DFT results

At the r2SCAN with HSE06 band edges level, a Zn interstitial defect in MgO (magnesia) (Fm-3m) (remark: further charges may be stable) shows a number of unpaired electrons in the +2 charge state of 0.00, a number of unpaired electrons in the +1 charge state of 1 and a number of unpaired electrons in the 0 charge state of 0.00.
At the DFT-r2SCAN level, Sn2OBrF (Cmme) shows an effective mass of electrons along the crystallographic a axis of 0.33 mₑ, a m_e* along c of 0.35 mₑ and an electron effective mass along b of 0.36 mₑ.
According to DFT-HSE06, a H interstitial defect next to Sb at a substitutional site in silicon-I has a metastable (2+/+) level relative to the valence band maximum of 0.64 eV and a metastable (2+/+) level's depth below the conduction band minimum of 0.50 eV.
At the DFT-PBEsol level, fergusonite lutetium niobate (uniaxial [100] strain of +2.4%, laterally clamped) shows a lowest ω_opt(Γ) (< 0 if imaginary) of 104.8 1/cm, a relative permittivity ε_r (electronic contribution, averaged over directions) of 5.007 and a n_∞ (orientational average) of 2.238.
According to DFT-r2SCAN, La3Pt8Sn (R3m) has an ε_2^inter(3 eV) of 17 and an ε_2^inter(5 eV) of 9.1.
At the r2SCAN+U level, Zn2CrV3O8 (R-3) shows a maximum phonon frequency of 700 1/cm, an average phonon wavenumber of 383 1/cm, a Θ_D from the first moment of the phonon DOS of 735 K, a width of the widest forbidden frequency range between phonon bands of 12 1/cm, an E_ZPE of 71.2 meV per atom and a mass-specific isochoric heat capacity at 298 K of 0.560 kJ/(kg K).
At the DFT-r2SCAN level, La2CoPt3Ge4 (P-4m2) shows a second-order elastic constant C11 of 202 GPa, a second-order elastic constant C12 of 69.6 GPa, a second-order elastic constant C13 of 108 GPa, a second-order elastic constant C33 of 185 GPa, a second-order elastic constant C44 of 63.2 GPa and a second-order elastic constant C66 of 36.8 GPa.
According to DFT-r2SCAN, a NiAs-type manganese antimonide(10-10) slab (P6_3/mmc) (top layer Sb, then 2 Mn) has a work function of 4.64 eV.
At the r2SCAN+rVV10 level, amorphous Sb18Ge5S58Te19 (remark: a learned potential made the glass; this method failed its lab check; its conductivities tend to be low) shows a κ_AF(300 K) of 0.162 W/(m·K) and an α(300 K) of 0.122 mm²/s.
At the r2SCAN+U level, Co3TeO8 (P6_3mc) shows an absolute local spin moment on Co including SOC of 0.16 μ_B and a net spin moment μ_S from a spin-orbit calculation of 1.00 μB per formula unit.
According to DFT-r2SCAN, Li2BaGeS4 (I-42m) has an electron density-of-states effective mass of 0.46 mₑ, an effective density of states at the conduction band edge at 300 K of 7.7e+18 per cm³, an energy difference between the first and second conduction bands of 2.07 eV, a hole effective mass m_h* of 1.1 mₑ, a m_h* (DOS) of 1.0 mₑ and an effective valence band density of states (300 K) of 2.7e+19 per cm³.
At the r2SCAN+rVV10 level, the Fm-3m TaN(100)/F-43m AlSb(100) interface (remark: this method failed a lab check: work of separation) shows an ideal work of separation (W_sep) of 1.49 J/m^2.
According to r2SCAN+U, Ca2FeAl2Si4BO16 (P-1) has an energy offset ΔE to the next same-spin valence band of 0.09 eV and an energy separation between the spin-up and spin-down valence-band maxima of 0.00 eV.
At the PBEsol+D3(BJ)-ATM level, Cu2ZnBr4 (P-42m) (at 1.5 GPa) shows a lowest ω_opt(Γ) (< 0 if imaginary) of 44.45 1/cm.
At the r2SCAN+rVV10 level, a NaCuS2(11-1) slab (P2_1/c) shows an E_surf of 0.47 J/m^2.
According to DFT-r2SCAN, nickelphosphide (trinickel phosphide) has a cell volume per atom of 10.6 Å^3/atom. Experiment gives Ni3P (I-4) a volume of 10.98 Å³/atom (diffraction).
At the DFT-r2SCAN level, Y3Ir2PdIn2Sn (Amm2) shows an unscreened plasma frequency of 3.78 eV, a root mean square (RMS) electron velocity on the Fermi surface of 4.05 ×10⁵ m/s, a ρ·λ of 15.7 ×10⁻¹⁶ Ω m², a minimum plasma frequency of 3.09 eV, a largest principal plasma frequency of 4.86 eV and a resistivity scaling figure of merit ρλ for the best axis of 10.8 ×10⁻¹⁶ Ω m².
According to DFT-r2SCAN, the (100) surface of La3CrN5 (I4/mcm) (ending in La over 2 N) (remark: The ionisation energy lies outside the usual range, so it may be wrong) has an E_surf of 1.14 J/m^2.
At the DFT-r2SCAN level, AlB2 (P6/mmm) shows a TCR at 300 K of 0.55 % per K, a ρ(77 K) of 0.12 μΩ-cm, a ρ_wire (8 nm, 300 K, best of three axes) of 13 μΩ-cm, a current-weighted electron mean free path at 300 K of 27 nm, a Drude relaxation time at 300 K of 15 fs and an electronic part of the thermal conductivity at 300 K derived from the electrical resistivity via the W–F law of 180 W/(m·K).
According to DFT-r2SCAN, Pd2P2O7 (palladium pyrophosphate) (C2/c) has a ΔE_f of -1.64 eV/atom.
According to DFT-r2SCAN, YCo2 (P6/mmm) has a mean ε2 over 800–2500 nm (interband only, no Drude term) of 25.
At the DFT-r2SCAN level, Na3PaF8 (sodium octafluoroprotactinate(V)) (I4/mmm) shows an energy offset between the first and second valence bands of 0.01 eV.
At the DFT-r2SCAN level, SiO2 (silicon dioxide) (Pm-3m) shows an electric field gradient V_zz at Si of -0.74 ×10²¹ V/m² and an asymmetry parameter η of the Si EFG tensor of 0.18.
According to r2SCAN with HSE06 band edges, a Sr substitutional on K in K2UO4 (potassium uranate) (I4/mmm) has a number of unpaired electrons in the +1 charge state of 0.00 and a number of unpaired electrons in the 0 charge state of 1.
According to DFT-HSE06, the Se self-interstitial in layered monoclinic germanium diselenide has a (2+/0) level relative to the valence band maximum of 0.28 eV and a (2+/0) level's depth below the conduction band minimum of 2.23 eV.
At the DFT-r2SCAN level, Sr5Au2Ga (I4/mcm) shows a second-order elastic constant C11 of 45.1 GPa, a second-order elastic constant C12 of 24.8 GPa, a second-order elastic constant C13 of 21.3 GPa, a second-order elastic constant C33 of 40.2 GPa, a second-order elastic constant C44 of 12.6 GPa and a second-order elastic constant C66 of 17.3 GPa.
According to DFT-r2SCAN, LaCuO3 (Ama2) (temp. 600 K) has a κ_L ∥ a (within one 100 nm grain) of 4.3 W/(m·K), a lattice contribution to the thermal conductivity along b within one grain of size 100 nm of 2.9 W/(m·K) and a grain-interior phonon thermal conductivity parallel to c at 100 nm grain size of 2.5 W/(m·K).
According to DFT-r2SCAN, Ca2IrO4 (Cmce) (under 8 GPa) has an Im(ñ) at 589 nm of 0.020, a refractive index at 193 nm of 2.258 and an Im(ñ) at 193 nm of 0.877.
At the r2SCAN + spin-orbit coupling level, holes in TiSnGeO6 (P-31c) shows a thermopower at 900 K for a doping level of 1e+18 cm⁻³ of 864 uV/K, a thermopower at 900 K for a doping level of 1e+19 cm⁻³ of 665 uV/K, a thermopower at 900 K for a doping level of 1e+20 cm⁻³ of 467 uV/K and a thermopower at 900 K for a doping level of 1e+21 cm⁻³ of 274 uV/K.
At the PBEsol+DMFT level, IrCoSi (P4/nmm) shows a maximum long-time d-shell magnetic moment in the paramagnetic phase of 0.311 μ_B, a max. instantaneous d moment of 1.410 μ_B and a quasiparticle mass enhancement factor m*/m_b of 1.321.
At the DFT-HSE06 level, Sb6O7(SO4)2 (Ccc2) shows an ε_∞ of 3.86, a refractive index (RI) of 1.96, a linear birefringence of 0.085, a reflectance R (hν < E_g) of 0.106 and an electronic polarisability of 39.7 Å³ per formula unit.
According to r2SCAN+rVV10, ordered Cs1.5Na0.5Te (Ibam) has an electron density-of-states effective mass of 0.30 mₑ, an effective density of states at the conduction band edge at 300 K of 4.1e+18 per cm³, an energy difference between the first and second conduction bands of 0.58 eV, a hole effective mass m_h* of 2.2 mₑ, a m_h* (DOS) of 4.1 mₑ and an effective valence band density of states (300 K) of 2.1e+20 per cm³.